Simulation summary

* LiC in Immm, at 2 GPa: PBE+D3 volume 11 Å3/atom; vs experiment: LiC (Immm) at ambient pressure: volume 11.99 Å³/atom (diffraction)
* CuK<sub>3</sub>O<sub>2</sub> in I4/mmm: r2SCAN+rVV10 volume 21 Å3/atom
* WCrSr<sub>2</sub>O<sub>6</sub> in C2/m: r2SCAN+U volume 12 Å3/atom
* ordered Ge<sub>0.75</sub>Si<sub>0.25</sub> in P-4m2, +4.5% uniaxial strain along [001]: Tersoff (force field) volume 22 Å3/atom
* AlTa in P-3m1: SCAN volume 17 Å3/atom
* Li<sub>8</sub>O<sub>3</sub> in I4/mmm: r2SCAN volume 10 Å3/atom
* rock-salt ZrN in Fm-3m, +1% uniaxial strain along [110]: PBEsol volume 12 Å3/atom; vs experiment: unstrained ZrN (Fm-3m): volume 11.99 Å³/atom (diffraction)
* rock-salt strontium telluride: PBE volume 38 Å3/atom
* LaI<sub>2</sub>Br in Cmcm: r2SCAN+rVV10 volume 37 Å3/atom
* β-lead dioxide in P4<sub>2</sub>/mnm: PET-OMAD-S (machine-learned potential) volume 14 Å3/atom; vs experiment: volume 13.87 Å³/atom (diffraction)
* RhNb in P6<sub>3</sub>/mmc: PBEsol volume 17 Å3/atom; vs experiment: RhNb (P4/mmm): volume 15.38 Å³/atom (diffraction)
* zinc-blende beryllium sulfide in F-43m, at 3 GPa: PBE+D4 volume 14 Å3/atom